DFT results

| Crystal | Space group | Method | Mean atomic volume [Å^3/atom] | experiment |
|---|---|---|---|---|
| silica (SiO2) | I-4m2 | r2SCAN+rVV10 | 15.5 | SiO2 (P3221): volume 12.55 Å³/atom (diffraction) |
| HgIO3 | P-1 | r2SCAN+rVV10 | 17.8 | - |